Measured properties

Experiments find that TiN (Fm-3m, Z = 4) has a volume of the unit cell of 76 Å³.
Experiments find that Rb2ScSi4O10F (P21/m, 72 atoms per cell, 298 K, diffraction) has a volume of the unit cell of 1050 Å³.
Experiments find that Ba(BeN)2 (I4/mcm, 20 atoms per cell, powder, Rietveld refinement) has a volume of the unit cell of 269 Å³.
Experiments find that Ba2MgReO6 (double perovskite, Fm-3m, 40 atoms per cell) has a volume of the unit cell of 530 Å³.
Experiment gives AgInSe2 (chalcopyrite, I-42d, Z = 4) a volume of the unit cell of 432 Å³.
Experiments find that TbRh4B4 (CeCo4B4 type, P42/nmc, 18 atoms per cell) has a volume of the unit cell of 208 Å³.
Experiments find that MnTiO3 (ilmenite, R-3, hexagonal axes, 30 atoms per cell, powder, 300 K, hexagonal setting, joint x-ray and neutron Rietveld refinement) has a volume of the unit cell of 326 Å³.
Experiments find that FeVO3 (ilmenite, R-3, hexagonal axes, 30 atoms per cell) has a volume of the unit cell of 300 Å³.